| Formula | Space group | System | Theory | Result | experiment |
|---|---|---|---|---|---|
| beta-tungsten monoboride (WB) | Cmcm | - | r²SCAN | distance to the convex hull 15 meV/atom; cohesive energy 7.44 eV per atom; density of states at the Fermi energy 0.38 per eV per atom; bare electronic specific heat coefficient γ 1.80 mJ/(mol K²); crystal density 15.62 g/cm3; heat of formation with spin-orbit effects included -0.341 eV per atom | density 16 g/cm³ (β); WB (I41/amd): Sommerfeld coefficient 2.12 mJ/(mol K²); WB (tetragonal, I41/amd): cohesive energy 7.73 eV per atom (atomization energy from thermochemical data at 298 K); WB (α, tetragonal Bg α-MoB-type, I41/amd): formation enthalpy -63 kJ/mol, or -0.326 eV/atom (298 K) |
| orthorhombic CoFe₃B₂ | Fmm2 | - | PBEsol+DMFT | electronic specific heat coefficient Cel/T 86.04 mJ/(mol K²) | - |
| rhombohedral TaSc₆O₁₂ | R-3 | - | r²SCAN | distance to the convex hull 67 meV/atom; cohesive energy 7.06 eV per atom; density of states at the Fermi energy 0.43 per eV per atom; bare electronic specific heat coefficient γ 19.2 mJ/(mol K²); crystal density 4.91 g/cm3; heat of formation with spin-orbit effects included -3.571 eV per atom | - |
| orthorhombic CoMgP | Pnma | - | r²SCAN | distance to the convex hull 53 meV/atom; cohesive energy 3.84 eV per atom; density of states at the Fermi energy 0.42 per eV per atom; bare electronic specific heat coefficient γ 2.97 mJ/(mol K²); crystal density 4.87 g/cm3 | - |
| tetragonal CoMnYB₂ | I-4m2 | - | r²SCAN | distance to the convex hull 61 meV/atom; cohesive energy 5.32 eV per atom; density of states at the Fermi energy 0.35 per eV per atom; bare electronic specific heat coefficient γ 4.10 mJ/(mol K²); crystal density 6.14 g/cm3 | - |
| orthorhombic Ga₂PdSe₄ | Pnnm | - | PET-MAD, harmonic, at constant volume, on a structure that the potential relaxed and DFT didn't | constant-volume heat capacity CV at 298 K (MLIP, harmonic approximation) 165.2 J/(mol K) | - |
| tetragonal AlZn₂MgCa | I-4m2 | - | r²SCAN | distance to the convex hull 23 meV/atom; cohesive energy 2.31 eV per atom; density of states at the Fermi energy 0.46 per eV per atom; bare electronic specific heat coefficient γ 5.40 mJ/(mol K²); crystal density 3.59 g/cm3 | - |
| hexagonal Sn₂Al₃FeY₃ | P-62m | - | r²SCAN | distance to the convex hull 64 meV/atom; cohesive energy 4.40 eV per atom; density of states at the Fermi energy 0.19 per eV per atom; bare electronic specific heat coefficient γ 3.96 mJ/(mol K²); crystal density 5.44 g/cm3; heat of formation with spin-orbit effects included -0.583 eV per atom | - |
| orthorhombic Zn₂Ag₃Mg₃ | Immm | - | r²SCAN | distance to the convex hull 45 meV/atom; cohesive energy 2.22 eV per atom; density of states at the Fermi energy 0.23 per eV per atom; bare electronic specific heat coefficient γ 4.40 mJ/(mol K²); crystal density 6.40 g/cm3 | - |
| Ti₄AlN₃ MAX phase | - | - | r²SCAN | Cp(300 K) 152.8 J/(mol K); specific heat c at T = 300 K 0.587 J/g·K; electronic contribution to the heat capacity 1.6 J/(mol K) | heat capacity 150 J/(mol K) (ceramic, 298 K) |
| monoclinic RuCu₂Ba₂O₆ | C2/m | - | r²SCAN | distance to the convex hull 87 meV/atom; cohesive energy 4.89 eV per atom; density of states at the Fermi energy 0.37 per eV per atom; bare electronic specific heat coefficient γ 9.6 mJ/(mol K²); crystal density 6.39 g/cm3 | - |
| tetragonal Al₂Cu₂Zr | P4/nmm | - | r²SCAN | distance to the convex hull 78 meV/atom; cohesive energy 4.50 eV per atom; density of states at the Fermi energy 0.44 per eV per atom; bare electronic specific heat coefficient γ 5.20 mJ/(mol K²); crystal density 5.83 g/cm3 | - |
| Li2NiTiO4 | P2/m | - | a learned potential, harmonic, at constant volume, without any electrons' part, on a structure that the potential relaxed and DFT didn't | constant-volume heat capacity CV at 298 K (MLIP, harmonic approximation) 151.2 J/(mol K) | - |
| tetragonal Rh₄MnTi₅ | P4/mmm | (101) slab, 5.8 Å thick | PBEsol+DMFT | electronic specific heat coefficient Cel/T 28.83 mJ/(mol K²) | - |
| tetragonal SnNi₂LaP | P4/nmm | (100) slab, 4.3 Å thick | PBEsol+DMFT | electronic specific heat coefficient Cel/T 7.385 mJ/(mol K²) | - |
| hexagonal Sb₂Te | - | - | r²SCAN+rVV10 | phonon entropy at 50 K 27.6 J/(mol K); phonon entropy at 100 K 65.1 J/(mol K); phonon entropy at 200 K 112.5 J/(mol K); phonon entropy at 298 K 141.3 J/(mol K); phonon entropy at 600 K 193.2 J/(mol K); phonon entropy at 1000 K 231.3 J/(mol K) | - |
| orthorhombic Al₁₁Ca₃ | Immm | - | r²SCAN | distance to the convex hull 14 meV/atom; cohesive energy 3.49 eV per atom; density of states at the Fermi energy 0.35 per eV per atom; bare electronic specific heat coefficient γ 11.6 mJ/(mol K²); crystal density 2.45 g/cm3 | - |
| cubic InAg₂Nd | Fm-3m | - | r²SCAN | V(300 K) 22.61 Å³/atom; crystal density (300 K) 8.72 g/cm3; static bulk modulus B0 78 GPa; B(0 K) 77 GPa; B(300 K) 73 GPa; Cp(300 K) 102.8 J/(mol K) | volume 21.84 Å³/atom (diffraction) |
| orthorhombic ordered Ge₀.₂₅Si₀.₇₅O₂ | Pmmm | - | GGA-PBEsol | frequency of the lowest Γ-point optical mode (negative values denote imaginary frequencies) 192.4 cm^-1; average linear thermal expansion coefficient at 300 K 4.479 ppm/K; overall Grueneisen parameter (T = 300 K) 1.209; heat capacity Cp at 300 K 45.18 J/(mol K); entropy at 298.15 K 29.763 J/(mol K) | - |
| hexagonal zirconium mononitride (ZrN) | P6₃/mmc | - | r²SCAN, harmonic, at constant volume | molar heat capacity at constant volume at 298 K (harmonic, r²SCAN) 38.4 J/(mol K) | ZrN (Fm-3m): heat capacity 40.4 J/(mol K) (298 K) |
| trigonal InMnBiO₆ | P-31c | - | r²SCAN+U | phonon entropy at 50 K 10.8 J/(mol K); phonon entropy at 100 K 40.5 J/(mol K); phonon entropy at 200 K 106.2 J/(mol K); phonon entropy at 298 K 166.5 J/(mol K); phonon entropy at 600 K 299.7 J/(mol K); phonon entropy at 1000 K 409.5 J/(mol K) | - |
| IrPd | R-3m | - | PBEsol+DMFT | electronic specific heat coefficient Cel/T 5.840 mJ/(mol K²) | - |
| cubic Ir₃YB | Pm-3m | - | r²SCAN, harmonic | r2SCAN ratio of the top to the bottom of the first phonon gap (1 if gapless) 2.56; zero-point vibrational energy (ZPVE) from the r2SCAN meta-GGA 42.8 meV/atom; vibrational entropy S_vib at 298 K (r2SCAN) 160.5 J/(mol K) | - |
| tetragonal Pd₄PtNiMg₆ | I4/mmm | -0.8% strain applied along the [001] axis | PBEsol+DMFT | electronic specific heat coefficient Cel/T 9.17 mJ/(mol K²) | - |